[r²SCAN] CaTe [P63/mmc], at 1.5 GPa: calculated smallest direct gap = 2.296 eV
[PBEsol] In3Ga4P6As [R3m], +3% biaxial strain in the (0001) plane, other dimensions held: calculated smallest direct gap = 0.395 eV
[HSE06] InGa5B2P8 [R3m], +0.8% uniaxial strain along [0001]: calculated smallest direct gap = 0.821 eV
[PBEsol+D3] B3 AlP, +2% uniaxial strain along [110]: calculated smallest direct gap = 3.081 eV [expt.: unstrained AlP (F-43m): smallest direct gap 3.56 eV (300 K)]
[HSE06] Zn4SeSPo2 [I-4]: calculated smallest direct gap = 1.237 eV
[LDA] Cd4SeTeS2 [Amm2], +1.6% biaxial strain in the (100) plane, other dimensions held (remark: doubtful: the gap is so narrow that the bands may be crossed or inverted): calculated smallest direct gap = 0.056 eV
[GW (G0W0 from r²SCAN)] Al3PAs2 [P3m1]: calculated smallest direct gap = 2.762 eV
[HSE12s] Si2S3O [C2], +1% biaxial strain in the (010) plane: calculated smallest direct gap = 4.577 eV, ΔE vs. the undeformed cell = 1.165 meV per atom, mean in-plane stress σ_∥ (positive = tensile) = 0.890 GPa
[DD-r²SCANH] TlCdInCl6 [P312], on the lattice of TlHgInCl6: calculated smallest direct gap = 6.229 eV
[rVV10] beta-KrF2: calculated smallest direct gap = 2.589 eV
[HISS] CaIn2SnO6 [R3], at 9 GPa: calculated smallest direct gap = 4.905 eV
[HSE06] Sc6S2OSe6 [Imm2], -1.2% biaxial strain in the (001) plane: calculated smallest direct gap = 3.369 eV, ΔE vs. the undeformed cell = 0.819 meV per atom, mean in-plane stress σ_∥ (positive = tensile) = -0.319 GPa
[LDA] AlPSiS [P3m1], on the lattice of AlAsSiS: calculated smallest direct gap = 1.669 eV
[r²SCAN+rVV10] HfZrS2Se2 [Cm], +2% uniaxial strain along [010]: calculated smallest direct gap = 1.008 eV
[HSE06] Ba2HgO2Br2 [C2/m]: calculated smallest direct gap = 5.116 eV
[r²SCAN] AlZrCN [R3m] (remark: doubtful: the gap is so narrow that the bands may be crossed or inverted): calculated smallest direct gap = 1.664 eV
[vdW-DF-cx] Ba2Te2SeS [P1]: calculated smallest direct gap = 0.873 eV
[LDA] NbSe2Cl2, atomically thin sheet, -1% uniaxial strain in its plane, at right angles to a shortest lattice vector: calculated smallest direct gap = 1.152 eV
[PBEsol+SOC] zinc-blende Si0.5Ge0.5: calculated smallest direct gap = 1.508 eV
[GW (G0W0 from HSE06)] 2H-YCuO2, +2.4% biaxial strain in the (10-10) plane: calculated smallest direct gap = 4.333 eV
[HSE06] SnBr2 [C2/m], +1.5% uniaxial strain along [100]: calculated smallest direct gap = 2.724 eV [expt.: unstrained SnBr2 (Pnma): band gap 3.4 eV (powder, 300 K, diffuse reflectance)]
[HISS] Mg2C3 [C2/m], +1.5% biaxial strain in the (100) plane: calculated smallest direct gap = 3.213 eV, ΔE vs. the undeformed cell = 2.099 meV per atom, mean in-plane stress σ_∥ (positive = tensile) = 2.029 GPa